Simulation summary

Compound	Symmetry	Case	experimental value	Theory	Remark	Result
InGaN2	P3m1	-	-	DFT (PBE)	-	E_f -0.12 eV/atom
trigonal GaAlN2	P3m1, No. 156	-	-	DFT (LDA)	-	calculated minimum vertical band gap 3.188 eV
cubic HfTa3C4	Pm-3m, No. 221	-	-	DFT (PBEsol)	-	E_f -0.78 eV/atom
hexagonal CaPt5	P6/mmm, No. 191	-	-	DFT (r2SCAN)	-	cell volume per atom 18.1 Å^3/atom
PbSb2S4	R-3m	-	PbSb2S4 (zinkenite, F5_6 orthorhombic, Pnma): band gap = 1.13 eV (300 K, photoconductivity spectra)	hybrid DFT (HSE06)	-	calculated smallest direct band-gap energy Eg,dir 1.13 eV
Y2C2IBr	Cm	sheet, 1 layer	-	DFT (LDA)	doubtful	cleaving energy 0.18 J/m^2
LiMg2MnO4	Imma	-	-	r²SCAN+U	-	total magnetic moment per atom 0.50 Bohr magnetons per atom
LaAlGe	I41md	+3.6% biaxial strain in the (001) plane	-	DFT (r2SCAN)	doubtful	intraband plasma energy for polarisation parallel to the basal plane 2.426 eV; ħω_p,c 1.670 eV
rock-salt PbSe	Fm-3m	-	volume = 28.67 Å³/atom (298 K, diffraction)	DFT (PBE)	-	cell volume per atom 30.1 Å^3/atom
hexagonal indium manganite (MnInO3)	P63/mmc, No. 194	-	MnInO3 (P63cm): ordered moment = 3.25 μB (for Mn, at 1.5 K, by neutron diffraction, on a powder)	DFT (PBE)	-	maximum local moment m_max 2.98 μB; volume magnetization μ0M 0.00 T; absolute DOS spin polarization at EF 0.0 %; energy gain of the FM state over the most stable alternative spin configuration -84 meV per magnetic atom
orthorhombic BaMnO2	Cmcm, No. 63	-	-	DFT (r2SCAN)	-	maximum local moment m_max 3.09 μB; volume magnetization μ0M 0.00 T; absolute DOS spin polarization at EF 0.0 %; energy gain of the FM state over the most stable alternative spin configuration -24 meV per magnetic atom
KSbO3-type Bi3Cr3O11	-	-	-	r²SCAN+U	the magnetic order is undecided	maximum local moment m_max 1.80 μB; volume magnetization μ0M 0.30 T; absolute DOS spin polarization at EF 100 %
BaSrZrNbO6	F-43m	-	-	SCAN	doubtful: it includes the strain energy of another functional's geometry	E_f -3.40 eV/atom
orthorhombic Cs2RhO2	Immm, No. 71	-	-	DFT (r2SCAN)	-	theoretical density 6.49 g/cm3; energy relative to the most stable decomposition products 142 meV/atom; E_coh 3.50 eV/atom; DOS at EF 0.17 per eV per atom
tetragonal Ca2IrH5	I4mm, No. 107	-	-	G0W0 with spin-orbit coupling	-	calculated Eg 2.03 eV
cubic Zn4Te3O	P-43m, No. 215	-	-	PET-OMAD-S (machine-learned potential)	-	transverse sound velocity vt of the polycrystalline aggregate 2.178 km/s; θD from elastic constants 254.7 K
InPS4	I-4	-	band gap = 3.44 eV	PBE0@PBE	-	calculated Eg 4.08 eV
(001)-oriented tetragonal La2SbSe surface	P4/mmm, No. 123	-	-	r²SCAN+rVV10	-	E_surf 0.71 J/m^2
tetragonal In2AlP2Sb	I-4m2, No. 119	-	-	DFT (LDA)	-	cell volume per atom 25.7 Å^3/atom
Heusler ScNi2Sn	Fm-3m	-	-	MS2	-	density of electronic states g(E) within roughly 0.2 eV on either side of the Fermi level 0.607 states/eV per atom; average vF 3.934 10⁵ m/s
tetragonal lead titanate (PbTiO3)	P4mm, No. 99	+2.25% biaxial strain in the (001) plane	-	DFT (PBEsol)	-	total energy per atom referenced to zero strain 7.023 meV/atom; average in-plane stress (tensile positive) 4.411 GPa
YCo4B	P6/mmm	-	-	DFT (r2SCAN)	-	theoretical density 7.54 g/cm3; E_coh 5.07 eV/atom
orthorhombic Lu2NiPt	Amm2, No. 38	-	-	DFT (r2SCAN)	-	cell volume per atom 19.7 Å^3/atom
In5GaSe5S	Cm	sheet, 1 layer	-	PET-OMat-S+D3(BJ) (machine-learned potential)	-	cleaving energy 0.30 J/m^2
zinc-blende gallium phosphide	-	-	electron mass = 0.25 m_e (n-type, cyclotron mass, B along [100], pulsed-field cyclotron resonance)	DFT (PBE)	-	CBM effective mass 0.31 m_e
monoclinic NaNiFeO4	P2/m, No. 10	-	-	DFT (r2SCAN)	-	theoretical density 4.33 g/cm3; energy relative to the most stable decomposition products 33 meV/atom; E_coh 4.53 eV/atom; DOS at EF 0.03 per eV per atom
(21-31)-oriented rhombohedral BaNi12B6 surface	R-3m, No. 166	no spin	-	DFT (r2SCAN)	-	E_surf 2.18 J/m^2
cubic Rb3TaO4	P213, No. 198	-	-	hybrid DFT (HSE06)	-	calculated Eg 5.25 eV
rock-salt TiC	Fm-3m	-	-	optB88-vdW	-	density of electronic states g(E) within roughly 0.2 eV on either side of the Fermi level 0.146 states/eV per atom; direction-averaged Drude plasma frequency 3.572 eV; directionally averaged resistivity–mean free path product 23.64 10⁻¹⁶ Ω m²
cubic boron phosphide	-	+1.2% biaxial strain in the (001) plane	unstrained BP (F-43m): volume = 11.77 Å³/atom (diffraction)	PBEsol+D3(BJ)	-	cell volume per atom 11.5 Å^3/atom
tetragonal MgOsSi	P4/nmm, No. 129	-	-	DFT (PBE)	-	E_f -0.28 eV/atom
triclinic (N3S4)(HSO4)	P1, No. 1	-	-	DFT (r2SCAN)	-	E_f -0.30 eV/atom